compound, symmetry, functional, remark, result, measured
AlCDy3, Pm-3m, r2SCAN meta-GGA, -, Cv (T = 50 K) 44.5 J/(mol K); Cv (T = 100 K) 79.0 J/(mol K); Cv (T = 200 K) 104.5 J/(mol K); Cv (T = 298 K) 114.0 J/(mol K); Cv (T = 600 K) 121.5 J/(mol K); Cv (T = 1000 K) 123.5 J/(mol K), -
AlCa2FO9Si2Ti, P1, r2SCAN meta-GGA, -, Cv (T = 50 K) 26 J/(mol K); Cv (T = 100 K) 91 J/(mol K); Cv (T = 200 K) 205 J/(mol K); Cv (T = 298 K) 272 J/(mol K); Cv (T = 600 K) 355 J/(mol K); Cv (T = 1000 K) 381 J/(mol K), -
HfNbS6Sr2, P4/mmm, PBEsol+DMFT, -, Sommerfeld constant 6.58 mJ/(mol K²), -
CaMgP2Sr, Cmc2_1, r2SCAN+rVV10, -, vibrational entropy at 50 K 12.0 J/(mol K); vibrational entropy at 100 K 43.0 J/(mol K); vibrational entropy at 200 K 103.5 J/(mol K); vibrational entropy at 298 K 147.0 J/(mol K); vibrational entropy at 600 K 230.0 J/(mol K); vibrational entropy at 1000 K 292.5 J/(mol K), -
Bi2Cu2O5, P42/m, "PET-OMat, harmonic, at constant volume, on a structure that the potential relaxed and DFT didn't", -, "constant-volume heat capacity C_V at 298 K (MLIP, harmonic approximation) 194.4 J/(mol K)", -
Ni2Sc2Sn, P4/mbm, r2SCAN meta-GGA, -, volume V at room temperature 17.04 Å3/atom; mass density at room temperature 6.35 g/cm3; static bulk modulus 111 GPa; bulk modulus K at T = 0 K 109 GPa; bulk modulus K at room temperature 106 GPa; constant-pressure heat capacity at room temperature 123.0 J/(mol K), volume 17.00 Å³/atom (diffraction)
"a-Si-Y-O-N (cation ratio Si:Y = 61:39, N/(N+O) = 0.14)", -, r2SCAN+rVV10, a learned potential made the glass, vibrational entropy at room temperature 1.94 k_B per atom; zero-point energy 89.4 meV/atom, -
AsHf2Te2, R-3m, "r2SCAN+rVV10, quasi-harmonic to first order, at constant pressure, with the electrons' part, if any", -, heat capacity at constant pressure at room temperature (r2SCAN) 122.0 J/(mol K), -